Simulation summary

We ran r²SCAN+rVV10 on the cubic vanadium nitride (100)/tetragonal Cu₂HgSiTe₄(001) interface (remark: this method failed a lab check: work of separation) and found that its ideal work of separation is 0.67 J/m².
We ran r2SCAN meta-GGA on Ba₃YN₃ [R3m] and found that its atomic volume is 24.5 Å^3/atom.
We ran r2SCAN meta-GGA on cesium bromate [R3m] and found that its largest linear electro-optic coefficient is 1.66 pm/V, its maximum electro-optic figure of merit n³r is 6.37 pm/V and its largest n³r divided by the dielectric constant along the field is 1.31 pm/V.
When rhodium(001) on a bismuth oxide (1̄01) substrate is calculated with r²SCAN+rVV10, the interfacial distance is 1.98 Å.
When Ba₂ZrS₄ [I4/mmm] is calculated with r²SCAN+SOC (remark: The undoped crystal's own electrons and holes change the coefficient by 10 μV/K or more up to 10¹⁹ per cm³ at 900 K, and the second set's often at heavier doping and lower temperature too. Those values, of which some even have their sign reversed, hang on the gap, and on giving electrons and holes the same relaxation time. r2SCAN usually makes a gap too narrow. HSE06 gives these bands a gap of 1.35 eV), the carrier concentration n = p in the undoped material at 600 K is 2.1e+16 cm⁻³ and the carrier concentration n = p in the undoped material at 900 K is 7.5e+17 cm⁻³.
We ran r²SCAN+D3(BJ)-ATM on KLiZnTe2 [I-4m2] and found that its static dielectric constant is 11.0.
When CoAu₂AgIn [P3m1] is calculated with PBEsol+DMFT, the largest paramagnetic-state d-shell local moment at long times is 1.420 μ_B, the largest instantaneous d-shell magnetic moment is 1.766 μ_B and the quasiparticle mass enhancement factor m*/mb is 4.619.
We ran r2SCAN meta-GGA on Sr₃Mg₂Au₃Sn [Amm2] and found that its worst-axis ρ0λ is 48.5 ×10⁻¹⁶ Ω m².
We ran r2SCAN meta-GGA on layered perovskite La₂Ag₂Ti₃O₁₀ and found that its valence-band separation Ev1 − Ev2 is 0.00 eV.
We ran r²SCAN+rVV10 on La3MgAlSe7 [P63] and found that its second-order elastic constant C11 is 93.9 GPa, its second-order elastic constant C12 is 28.6 GPa, its second-order elastic constant C13 is 43.6 GPa, its second-order elastic constant C33 is 60.5 GPa and its second-order elastic constant C44 is 33.1 GPa.
We ran PET-OMat-S (machine-learned potential) on Co₆Zn₂CdSi₃ [Cmmm] and found that its heat of formation is -0.30 eV atom⁻¹.
We ran r2SCAN meta-GGA on Cs₂HAsO₄·2H₂O [P2₁/c] and found that its highest longitudinal-optic (LO) polar mode frequency is 3425 cm-1.
We ran vdW-DF3-opt2 on NbMo5PtAg [Pmm2] and found that its electronic DOS in a window of about ±0.4 eV centered on the Fermi energy is 1.008 states/eV per atom.
We ran a hybrid's calculation of manganese's light (HSE06 ΔSCF on r²SCAN+U's structure, scaled to measurement) on BaCaGaF7 [P2/c] and found that its luminescence energy of divalent manganese is 2.382 eV.
When BaAg₂CrS₄ [I4̄2m] is calculated with HSE06 hybrid DFT, the calculated VBM–CBM gap is 0.99 eV.
We ran r2SCAN meta-GGA on Pd3SnO8 [P2/m] and found that its atomic volume is 11.7 Å^3/atom.
We ran MACE-MPA-0 (machine-learned potential) on Zr3NiCu2Al3 [P-62m] and found that its minimum optical phonon frequency ω_min at the Γ point (imaginary modes negative) is 110.2 cm-1.
When InTeS [P21/c] is calculated with the Wannier-Mott model (on r²SCAN's masses and permittivity) (remark: by the Wannier-Mott model), the calculated exciton binding energy Eb accounted for in the optical band gap is 0.03 eV.
When ferroelastic tripotassium sodium diselenate is calculated with r2SCAN meta-GGA, the self-trapped hole level depth is 2.43 eV and the STH binding energy is 1.00 eV.
When carbon disulphide [Cmce] (biaxially strained by +3% in the (010) plane) is calculated with HSE06+D3, the calculated VBM–CBM gap is 4.34 eV.
When AgH₄WNS₄ [I4̄] is calculated with DD-RSH-CAM, the calculated direct gap Eg,dir is 3.399 eV and the median photon energy of the optical transitions is 6.739 eV.
In experiments on Ba2La2NiW2O12 (R-3), the ordered moment is 1.94 μB (for Ni, 1.7 K, neutron powder diffraction). We ran HSE06 hybrid DFT on Ba₂La₂NiW₂O₁₂ [R3̄m] and found that its maximum absolute site-projected moment within Ni spheres is 1.71 μ_B.
We ran r2SCAN meta-GGA on Ir-193 Mossbauer data on YIrB₄ [I4/mmm] and found that its Ir Mössbauer isomer shift with respect to iridium metal is 0.71 mm/s.
We ran r²SCAN+U on ZnGaVO₄ [C2/m] and found that its one-dimensional rms displacement of Zn atoms at 0 K is 0.040 Å, its one-dimensional rms displacement of Ga atoms at 0 K is 0.036 Å, its one-dimensional rms displacement of V atoms at 0 K is 0.037 Å and its one-dimensional rms displacement of O atoms at 0 K is 0.052 Å.